Computed values

According to r²SCAN+rVV10 with HSE06 band edges, P63/mcm Sc5Ge3(10-10) on R-3m LaCuO2(01-12) (remark: this method failed a lab check: a barrier's change between two metals on one substrate) has an electron barrier of 0.71 eV and a hole barrier of 3.10 eV. According to DFT-r2SCAN, Al3MgCa4 (Pbcm) has a formation energy of -0.24 eV/atom. At the r²SCAN+rVV10 level, orthorhombic VB(010) grown on cubic CaF2(110), coincidence cell 3 shows a shortest distance across of 2.01 Å and an interface dipole of 2.18 eV. At the r²SCAN with spin–orbit coupling level, holes in the valence band of fluoborite (Mg3BO3F3) (remark: The holes are so heavy that they may hop rather than move in bands, which the calculation assumes) shows a highest power factor over relaxation time (300 K) of 4.9 ×10¹⁰ W/(m K² s), a highest power factor over relaxation time (600 K) of 6.1 ×10¹⁰ W/(m K² s) and a highest power factor over relaxation time (900 K) of 8.2 ×10¹⁰ W/(m K² s). At the DFT-r2SCAN level, Zn2Pd3Sc (Cmmm) shows a mean Bader basin volume (Sc) of 9.8 Å³, a mean Bader basin volume (Pd) of 18.4 Å³ and a mean Bader basin volume (Zn) of 12.6 Å³. At the r²SCAN+rVV10 level, ordered Mg0.4Cd0.6Se (I-4m2) shows an electron density of states mass of 0.16 m_e, an effective density of conduction states at 300 K of 1.6e+18 per cm³, a distance to the next conduction band of 1.51 eV, a hole mass of 1.0 m_e, a hole density of states mass of 2.0 m_e and an effective density of valence states at 300 K of 7.1e+19 per cm³. At the DFT-HSE06 level, Sr4AsI5 (C2/m) shows a formation energy of -1.86 eV/atom. At the SG4 level, a substitutional Cd impurity at the Al site in delafossite silver aluminum oxide (R-3m) (1 in 7) shows a calculated widest gap near the Fermi level of 1.452 eV and a calculated gap between filled and empty levels of 0.000 eV. Experimentally, undoped AgAlO2 (3-layer polytype, R-3m) has a band gap of 3.2 eV (powder, diffuse reflectance).